Formula	Space group	Functional	Theoretical minimum direct band gap [eV]	experiment
ZnAu2I4	I41/a	HSE06	2.72	-
BaMg3Se4	P-3m1	HSE06	2.25	-
Cs2AlBS4	P-1	r2SCAN	4.16	-
ellisite (Tl3AsS3)	R3m	HSE06	1.75	-
SrGe2S5	Cm	HSE06	3.56	-
CaPb2WO6	R3	r²SCAN+rVV10	3.08	-
zinc rhodate	Fd-3m	HSE06	2.90	band gap = 2.1 eV (normal spinel, approximate; ligand-field gap)
YI3	R-3	HSE06	3.99	-
KFePdF6	P42/mmc	r²SCAN+U	1.66	-
fluorite-type strontium dichloride	-	HSE06	6.82	band gap = 7.5 eV (Cl K and L2)
rutile magnesium difluoride	P42/mnm	HSE06	9.54	optical gap = 11.8 eV (single crystal, approximate one-photon absorption edge)
NaAgWO4	P21	HSE06	3.59	-